DFT results

rock-salt RbBr (Fm-3m)
functional: PBEsol
average linear thermal expansion coefficient at 300 K: 39.38 10⁻⁶/K
Grüneisen parameter at 300 K: 1.607
heat capacity at 300 K under constant pressure: 52.22 J/(mol K)
third-law entropy at 298.15 K: 108.18 J/(mol K)
measured: linear thermal expansion coefficient 38.3 10⁻⁶/K (298 K), Grüneisen parameter 1.43 (NaCl structure, 298 K, thermodynamic), heat capacity 51.7 J/(mol K) (298 K), standard entropy 25.88 cal/(mol K) (298 K)

cubic Na2O (sodium oxide) (Fm-3m)
functional: PBE
average linear thermal expansion coefficient at 300 K: 27.88 10⁻⁶/K
Grüneisen parameter at 300 K: 1.497
heat capacity at 300 K under constant pressure: 69.81 J/(mol K)
third-law entropy at 298.15 K: 77.01 J/(mol K)
measured: heat capacity 68.2 J/(mol K) (C1 type, 298 K), standard entropy 72.8 J/(mol K) (298 K)

rock-salt rubidium chloride (RbCl)
functional: PBE
average linear thermal expansion coefficient at 300 K: 41.44 10⁻⁶/K
Grüneisen parameter at 300 K: 1.633
heat capacity at 300 K under constant pressure: 52.10 J/(mol K)
third-law entropy at 298.15 K: 98.30 J/(mol K)
measured: linear thermal expansion coefficient 36 10⁻⁶/K (293 K), Grüneisen parameter 1.53 (298.15 K, thermodynamic), heat capacity 12.3 cal/(mol K) (298 K), standard entropy 95.9 J/(mol K) (B1, 298.15 K)

cubic Sn3PbTe4 (Pm-3m)
functional: PET-OMAD-S (machine-learned potential)
average linear thermal expansion coefficient at 300 K: 21.75 10⁻⁶/K
Grüneisen parameter at 300 K: 2.118
heat capacity at 300 K under constant pressure: 205.28 J/(mol K)
third-law entropy at 298.15 K: 414.80 J/(mol K)

Co3NiSi8 (Pm-3m)
functional: PET-OMAD-S (machine-learned potential)
average linear thermal expansion coefficient at 300 K: 8.094 10⁻⁶/K
Grüneisen parameter at 300 K: 1.605
heat capacity at 300 K under constant pressure: 254.3 J/(mol K)
third-law entropy at 298.15 K: 233.0 J/(mol K)

stishovite (silica) (SiO2)
functional: PBEsol
average linear thermal expansion coefficient at 300 K: 4.189 10⁻⁶/K
Grüneisen parameter at 300 K: 1.220
heat capacity at 300 K under constant pressure: 42.36 J/(mol K)
third-law entropy at 298.15 K: 24.771 J/(mol K)
measured: linear thermal expansion coefficient 8 10⁻⁶/K (stishovite, along a, 291 to 773 K), Grüneisen parameter 1.57 (stishovite, polycrystal, 298 K, ultrasonic pulse), heat capacity 42.3 J/(mol K) (stishovite), standard entropy 24 J/(mol K) (polycrystal, 298.15 K, thermal relaxation calorimetry)

NaCl-type indium monotelluride (InTe), under 3 GPa
functional: PBEsol
average linear thermal expansion coefficient at 300 K: 14.24 10⁻⁶/K
Grüneisen parameter at 300 K: 1.824
heat capacity at 300 K under constant pressure: 50.76 J/(mol K)
third-law entropy at 298.15 K: 94.88 J/(mol K)
measured: InTe (I4/mcm) at ambient pressure: heat capacity 50.68 J/(mol K) (298.15 K, adiabatic calorimetry), standard entropy 105.7 J/(mol K) (298 K)

Al (Fm-3m), at 12 GPa
functional: LDA
average linear thermal expansion coefficient at 300 K: 11.29 10⁻⁶/K
Grüneisen parameter at 300 K: 1.778
heat capacity at 300 K under constant pressure: 22.34 J/(mol K)
third-law entropy at 298.15 K: 22.12 J/(mol K)
measured: Al (Fm-3m) at ambient pressure: linear thermal expansion coefficient 23 10⁻⁶/K (293 K, selected literature value), standard entropy 28.33 J/(mol K) (298.15 K); Al (fcc, Fm-3m) at ambient pressure: Grüneisen parameter 2.17, heat capacity 24.3 J/(mol K) (298 K)

zinc-blende InP (F-43m), at 4 GPa
functional: PBEsol
average linear thermal expansion coefficient at 300 K: 1.965 10⁻⁶/K
Grüneisen parameter at 300 K: 0.325
heat capacity at 300 K under constant pressure: 44.62 J/(mol K)
third-law entropy at 298.15 K: 63.50 J/(mol K)
measured: InP (F-43m) at ambient pressure: linear thermal expansion coefficient 4.5 10⁻⁶/K (300 K), Grüneisen parameter 0.6 (high-temperature value, thermal expansion), standard entropy 59.8 J/(mol K) (298.15 K, evaluated compilation); InP (zincblende, F-43m) at ambient pressure: heat capacity 47 J/(mol K)

cubic KI (potassium iodide) (Fm-3m)
functional: PET-OMAD-S (machine-learned potential)
average linear thermal expansion coefficient at 300 K: 38.90 10⁻⁶/K
Grüneisen parameter at 300 K: 1.450
heat capacity at 300 K under constant pressure: 51.86 J/(mol K)
third-law entropy at 298.15 K: 109.86 J/(mol K)
measured: linear thermal expansion coefficient 42.6 10⁻⁶/K (313 K), Grüneisen parameter 1.58 (expansion), heat capacity 13.16 cal/(mol K) (298 K), standard entropy 106.3 J/(mol K) (cubic, 298 K)

CsCl-type ScZn
functional: PET-OMAD-S (machine-learned potential)
average linear thermal expansion coefficient at 300 K: 13.28 10⁻⁶/K
Grüneisen parameter at 300 K: 1.358
heat capacity at 300 K under constant pressure: 48.30 J/(mol K)
third-law entropy at 298.15 K: 70.98 J/(mol K)

bcc chromium (Cr), under 6 GPa
functional: PET-OMAD-S (machine-learned potential)
average linear thermal expansion coefficient at 300 K: 8.232 10⁻⁶/K
Grüneisen parameter at 300 K: 2.019
heat capacity at 300 K under constant pressure: 22.23 J/(mol K)
third-law entropy at 298.15 K: 21.97 J/(mol K)
measured: Cr (Im-3m) at ambient pressure: linear thermal expansion coefficient 6.2 10⁻⁶/K (273 to 373 K), Grüneisen parameter 1.19, heat capacity 23.9 J/(mol K) (300 K); Cr (bcc, Im-3m) at ambient pressure: standard entropy 23.8 J/(mol K) (298 K)

cubic titanium carbide (TiC)
functional: PBEsol
average linear thermal expansion coefficient at 300 K: 5.564 10⁻⁶/K
Grüneisen parameter at 300 K: 1.565
heat capacity at 300 K under constant pressure: 34.16 J/(mol K)
third-law entropy at 298.15 K: 23.80 J/(mol K)
measured: linear thermal expansion coefficient 7.4 10⁻⁶/K (B1 (NaCl), MC_x), heat capacity 33 J/(mol K), standard entropy 24.27 J/(mol K) (298 K)

rock-salt niobium monocarbide (NbC) (Fm-3m), under 6 GPa
functional: PBEsol
average linear thermal expansion coefficient at 300 K: 5.004 10⁻⁶/K
Grüneisen parameter at 300 K: 1.851
heat capacity at 300 K under constant pressure: 36.92 J/(mol K)
third-law entropy at 298.15 K: 33.92 J/(mol K)
measured: NbC (Fm-3m) at ambient pressure: heat capacity 8.88 cal/(mol K) (298 K), standard entropy 34.98 J/(mol K) (single crystal, 298 K); NbC (face-centred cubic, Fm-3m) at ambient pressure: linear thermal expansion coefficient 6.5 10⁻⁶/K (293 to 1273 K)

zircon-type yttrium arsenate (YAsO4)
functional: PET-OMAD-S (machine-learned potential)
average linear thermal expansion coefficient at 300 K: 3.955 10⁻⁶/K
Grüneisen parameter at 300 K: 0.656
heat capacity at 300 K under constant pressure: 112.08 J/(mol K)
third-law entropy at 298.15 K: 115.62 J/(mol K)
measured: heat capacity 120.75 J/(mol K) (single crystal, 298.15 K)

rock-salt scandium antimonide (ScSb) (Fm-3m), under 3 GPa
functional: PBEsol
average linear thermal expansion coefficient at 300 K: 9.256 10⁻⁶/K
Grüneisen parameter at 300 K: 1.395
heat capacity at 300 K under constant pressure: 47.90 J/(mol K)
third-law entropy at 298.15 K: 68.64 J/(mol K)

ZnHg3S4 (P-43m)
functional: PBEsol
average linear thermal expansion coefficient at 300 K: 4.198 10⁻⁶/K
Grüneisen parameter at 300 K: 0.499
heat capacity at 300 K under constant pressure: 186.40 J/(mol K)
third-law entropy at 298.15 K: 321.28 J/(mol K)

cubic La4BiSb3 (Pm-3m)
functional: PBEsol
average linear thermal expansion coefficient at 300 K: 10.32 10⁻⁶/K
Grüneisen parameter at 300 K: 1.463
heat capacity at 300 K under constant pressure: 197.92 J/(mol K)
third-law entropy at 298.15 K: 352.96 J/(mol K)

rhombohedral HfTi2B6 (R-3m)
functional: PET-OMAD-S (machine-learned potential)
average linear thermal expansion coefficient at 300 K: 5.366 10⁻⁶/K
Grüneisen parameter at 300 K: 1.238
heat capacity at 300 K under constant pressure: 140.22 J/(mol K)
third-law entropy at 298.15 K: 102.60 J/(mol K)

cubic ordered HgSe0.25S0.75 (P-43m)
functional: PBEsol
average linear thermal expansion coefficient at 300 K: 2.667 10⁻⁶/K
Grüneisen parameter at 300 K: 0.310
heat capacity at 300 K under constant pressure: 47.44 J/(mol K)
third-law entropy at 298.15 K: 90.78 J/(mol K)

α-tungsten (W)
functional: PBEsol
average linear thermal expansion coefficient at 300 K: 4.431 10⁻⁶/K
Grüneisen parameter at 300 K: 1.706
heat capacity at 300 K under constant pressure: 24.17 J/(mol K)
third-law entropy at 298.15 K: 32.98 J/(mol K)
measured: linear thermal expansion coefficient 4.5 10⁻⁶/K (α, bcc), Grüneisen parameter 1.62 (bcc), heat capacity 24.71 J/(mol K) (bcc), standard entropy 33.5 J/(mol K) (bcc, 298 K)

RbO3Br (R3m)
functional: PBEsol
average linear thermal expansion coefficient at 300 K: 52.80 10⁻⁶/K
Grüneisen parameter at 300 K: 1.584
heat capacity at 300 K under constant pressure: 109.60 J/(mol K)
third-law entropy at 298.15 K: 156.40 J/(mol K)
measured: standard entropy 161.1 J/(mol K) (298 K)

monoclinic Tl2Bi2TeSe3 (Cm)
functional: PBEsol
average linear thermal expansion coefficient at 300 K: 20.02 10⁻⁶/K
Grüneisen parameter at 300 K: 1.722
heat capacity at 300 K under constant pressure: 202.72 J/(mol K)
third-law entropy at 298.15 K: 416.00 J/(mol K)

monoclinic Na3ScIn2S6 (C2/m)
functional: PET-OMAD-S (machine-learned potential)
average linear thermal expansion coefficient at 300 K: 19.36 10⁻⁶/K
Grüneisen parameter at 300 K: 1.496
heat capacity at 300 K under constant pressure: 286.4 J/(mol K)
third-law entropy at 298.15 K: 378.5 J/(mol K)